Calculated properties

At the r²SCAN level, Cu2ScIrS4 (space group Pm) shows a mass density of 6.03 g cm⁻³, a formation energy ΔEcp relative to the most competing phases of 113 meV per atom and an atomization energy per atom of 4.69 eV atom⁻¹.

According to r2SCAN+U, NiMn2PtO6 (space group Cmmm) has a mean atomic volume of 10.3 Å^3/atom.

According to GGA-PBEsol, AuCu3-type In3Sc (space group No. 221) has a mass density of 7.319 g cm⁻³, a mean distance to the closest neighbouring atom of 3.149 angstrom, a lattice constant a of 4.454 angstrom and an average of the 12 shortest interatomic distances from the Sc site of 3.149 angstrom. Measurements on In3Sc (Pm-3m) find a = 4.477 Å (Cu3Au type).

At the PBE+D3(BJ) level, KF (space group Fm-3m) shows a theoretical lowest direct bandgap of 6.138 eV. As measured, it has a band gap of 10.8 eV.

According to GGA-PBE, ordered Cs0.8Rb0.2Au (space group No. 87) has a mass density of 5.32 g cm⁻³, a formation energy ΔEcp relative to the most competing phases of 16 meV per atom and an atomization energy per atom of 2.19 eV atom⁻¹.

According to r²SCAN, VFeLiO4 (space group No. 74) has a largest site-resolved magnetic moment of 3.47 Bohr magnetons, a magnetization of 0.67 T, an absolute DOS spin polarization at EF of 100 % and a lowest energy among non-FM spin configurations, referenced to FM of 8 meV per magnetic atom.

At the GGA-PBEsol level, rutile SnO2 (space group P42/mnm) (at 6 GPa) shows a ΔV/V0 of -2.928 %.

According to r2SCAN+rVV10, a (102) slab of ZnThPN (space group No. 129) has a surface ionisation energy IE at the slab's level of DFT of 4.17 eV and a surface electron affinity calculated with the slab's functional of 3.63 eV.

According to GGA-PBE, Sr3BrF5 (space group No. 63) has a theoretical minimum direct band gap of 5.19 eV.

At the r²SCAN level, pyrochlore yttrium dititanate (space group No. 227) shows a mass density of 4.98 g cm⁻³, a formation energy ΔEcp relative to the most competing phases of 9 meV per atom and an atomization energy per atom of 7.05 eV atom⁻¹. In the lab, it shows a density of 5.03 g/cm³ (pyrochlore, directly measured density).

According to GGA-PBE, Bi3Sr4 (space group No. 220) has a mean atomic volume of 38.1 Å^3/atom. When it is measured, the volume is 36.81 Å³/atom (diffraction).

At the r2SCAN+rVV10 level, NaAsS2 (space group No. 14) shows a ΔHf of -0.70 eV atom⁻¹.

According to r²SCAN, GaBiO3 (space group No. 6) has a static relative permittivity of 62.9.

According to r²SCAN, CuLaTeS (space group No. 14) has a Tr(κL)/3 of the isotopically pure material at room temperature (BTE, r2SCAN functional) of 1.77 W/(m K) and a Γ_4ph/Γ_total of heat-carrying phonons at room temperature (r2SCAN, BTE) of 10 %.

At the r2SCAN+rVV10 level, Cd2RbSbBr2 (space group No. 115) shows an electron effective mass m* of 0.22 m_e.

According to r2SCAN+rVV10, CsAgTe2 (space group P4/nmm) has a mass density of 5.82 g cm⁻³, a formation energy ΔEcp relative to the most competing phases of 29 meV per atom, an atomization energy per atom of 2.82 eV atom⁻¹ and a DOS(EF) of 0.42 per eV per atom.